DFT results

C18H8S6 [P21/c, #14]
functional: r²SCAN+rVV10
volume: 12.3 Å³ per atom
experiment: volume = 12.50 Å³/atom (113 K, diffraction)

CsBeH3 [C2/m, #12]
functional: r2SCAN
volume: 17.0 Å³ per atom

Cs5GeO3(NH)(NH2) [Pc, #7]
functional: r2SCAN
volume: 23.3 Å³ per atom

calcium zirconium trioxide [Amm2, #38]
functional: SevenNet-l3i5 (machine-learned potential)
volume: 14.7 Å³ per atom
experiment: CaZrO3 (Pm-3m): volume = 12.99 Å³/atom (diffraction)

MgIn4P4Te [P3m1]
functional: r²SCAN+rVV10
volume: 25.7 Å³ per atom

HgSbOSe [C2]
functional: WC
volume: 20.7 Å³ per atom

Ag5PaS5 [C2/m]
functional: r2SCAN
volume: 20.5 Å³ per atom

GaGe [Cmc21]
functional: LDA
volume: 20.5 Å³ per atom